Calculated properties

When KCsS (P42/mmc) is calculated with DFT-PBEsol, the volume is 38.8 Å³/atom.
We ran DFT-r2SCAN on yttrium titanium tantalum oxide (YTiTaO6) (P-31c) and found that its elastic constant (C11) is 331 GPa, its elastic constant (C12) is 152 GPa, its elastic constant (C13) is 109 GPa, its elastic constant (C33) is 193 GPa, its elastic constant (C44) is 81.7 GPa and its elastic constant (C15) is 25.4 GPa.
We ran r2SCAN+SOC on Sn2SiGe2 (R3m) (at 2 GPa) and found that its density of states within about 0.2 eV of the Fermi level is 0.084 states/eV per atom.
When LiTlMoBr6 (P-3) is calculated with DFT-HSE06, the sizes of the largest moments within atomic spheres (Mo) is 2.14 μB.
We ran r2SCAN+rVV10 shifted to the HSE06 gap on Rb2BaCdP2 (Pmc21) and found that its refractive index at long wavelengths is 2.77, its electronic permittivity is 7.66, its refractive index at 589 nm is 3.49, its birefringence at long wavelengths is 0.129, its birefringence at 589 nm is 0.545 and its onset of direct absorption at 1 per μm is 1.11 eV.
We ran DFT-r2SCAN on SnInCa2N (P4/mmm) and found that its bulk modulus is 65 GPa.
We ran r2SCAN+rVV10 on HgNaCsS2 (Cmme) and found that its computed least direct gap is 2.92 eV and its computed band gap with spin-orbit coupling is 2.81 eV.
When an interstitial hydrogen atom (H_i) in Dy2OS2 (Pnma) is calculated with DFT-HSE06 (remark: 4f levels left out), the transition level above valence band (+1/-1) is 2.09 eV and the transition level below conduction band (+1/-1) is 1.04 eV.
When PaGdBa2O6 (C2/m) is calculated with r2SCAN shifted to the HSE06 gap, the onset of direct absorption at 1 per μm is 6.03 eV, the computed onset above band gap is 0.76 eV, the onset of direct absorption at 10 per μm is 6.39 eV, the direct absorption at 589 nm is 0.00 per μm and the efficiency of an ideal solar cell 0.5 μm thick by direct absorption is 0.0 %.
When PbSb2O6 (P-31m) is calculated with DFT-r2SCAN, the rms displacement along one axis at 298 K (Pb) is 0.100 Å, the rms displacement along one axis at 298 K (Sb) is 0.069 Å and the rms displacement along one axis at 298 K (O) is 0.090 Å.
When ZnVN2 (R-3m) is calculated with DFT-PBEsol, the formation energy is -0.46 eV/atom.
When Co2LaSbAs (Fmm2) is calculated with SevenNet-0 (machine-learned potential), the volume is 19.1 Å³/atom.
We ran DFT-r2SCAN on alpha-Al4SiC4 and found that its mean phonon frequency (Al) is 376 cm-1, its mean phonon frequency (Si) is 413 cm-1 and its mean phonon frequency (C) is 645 cm-1.
We ran DFT-r2SCAN on Ca2In9Ga (P4/mmm) and found that its absorption of a small sphere in water (400 to 700 nm) is 7.3 μm²/μm³ and its absorption of a small sphere in water (700 to 1350 nm) is 1.3 μm²/μm³.
When the (0001) surface of Ba3SrSn2O6 (P-3m1) is calculated with DFT-r2SCAN, the surface ionization energy is 3.63 eV.
When ErLiS2 (R-3m) is calculated with DFT-r2SCAN, the electrons per atom (filled shells, Er 5d) is 1.8, the electrons per atom (filled shells, S 3p) is 4.9 and the band centre from the valence band top (filled shells, S 3p) is -1.84 eV.
We ran r2SCAN+rVV10 on Nb2RbPSe10 (Pc) and found that its shear modulus is 12.2 GPa, its Young's modulus is 30.9 GPa, its Poisson ratio is 0.26, its density is 4.83 g/cm³, its hydrostatic bulk modulus is 19.5 GPa and its universal anisotropy index is 1.8.
We ran DFT-r2SCAN on ZrHf2N2 (R3m) (under an applied pressure of 5 GPa) and found that its volume is 13.7 Å³/atom.
When disodium disilicate (Na2Si2O5) (P2/c) is calculated with r2SCAN+rVV10, the formation energy is -2.74 eV/atom. In experiments on Na2Si2O5 (phase not stated), the formation enthalpy is -2.869 eV/atom (298 K).
We ran DFT-r2SCAN on GaIr2Mg (P4/mmm) and found that its interband ε2 (0.5 eV) is 36, its interband ε2 (0.75 eV) is 11, its interband ε2 (1 eV) is 5.7, its interband ε2 (1.25 eV) is 6.0, its interband ε2 (1.5 eV) is 7.0 and its interband ε2 (2 eV) is 12.
When V4InSe8 (F-43m) is calculated with DFT-HSE06, the computed band gap is 0.95 eV.
We ran DFT-HSE06 on double perovskite TaScBa2O6 and found that its density is 7.132 g/cm³, its mean distance to the nearest neighbour is 2.189 Å, its lattice constant a is 5.813 Å, its lattice constant c is 8.221 Å and its mean distance from the Sc site to its 6 nearest neighbours is 2.117 Å. In the lab, TaScBa2O6 (Fm-3m) shows a = 8.226 Å (powder, synchrotron X-ray diffraction).
When OsNa2F7 (P21/c) is calculated with DFT-r2SCAN (remark: the magnetic order is undecided), the largest atomic moment is 0.49 μB, the magnetisation is 0.05 T and the lead of parallel spins over the best other order is 0.0 meV per magnetic atom.
We ran OFR2 on KAgPtF6 (P312) and found that its computed band gap is 2.09 eV.